Within r²SCAN+U shifted to the HSE06 gap, Na2PbUBr8 in P2/m, #10 is found to have a calculated onset above band gap of 0.67 eV, an onset of direct absorption at 10 per μm of 3.67 eV, a direct absorption at 589 nm of 0.00 per μm and an efficiency of an ideal solar cell 0.5 μm thick by direct absorption of 6.5 %.

MgSc2HfO6 in R3, #146 was studied in r2SCAN, where its distance to the next valence band equals 0.00 eV.

Within r²SCAN + spin-orbit coupling, Ag3Mn(IO3)6 in P-1, #2 is found to have a magnetic anisotropy constant of 0.28 MJ/m³, a magnetic anisotropy energy of 0.74 meV per magnetic atom and a spin magnetisation of 0.11 T.

Within r2SCAN, Sc3SnN2 in P63/mmc, #194 is found to have a bulk modulus of 138 GPa.

Within r²SCAN shifted to the HSE06 gap, NaCuSc2Se4 in Cmcm, #63 is found to have a refractive index at 589 nm (along a) of 3.16, a refractive index at 589 nm (along b) of 3.23 and a refractive index at 589 nm (along c) of 3.28.

Within vdW-DF2, hydrogen trititanate in C2/m, #12 is found to have a calculated least direct gap of 3.01 eV. Experimentally, Ti3O5(OH)2 (layered trititanate, C2/m) has a band gap of 3.65 eV (nanostructure, UV-vis diffuse reflectance).

GaHfSbO6 in P42nm was studied in r2SCAN (remark: signs depend on the cell's orientation), where its electrons' part of the Pockels coefficient (r33) equals -0.15 pm/V, its electrons' part of the Pockels coefficient (r51) equals 0.00 pm/V and its electrons' part of the Pockels coefficient (r13) equals 0.00 pm/V.

YCo5(11-21) (P6/mmm) deposited on HfPdSn(100) (F-43m) was studied in r²SCAN+rVV10 (remark: this method failed a lab check: work of separation), where its work of separation equals 3.46 J/m².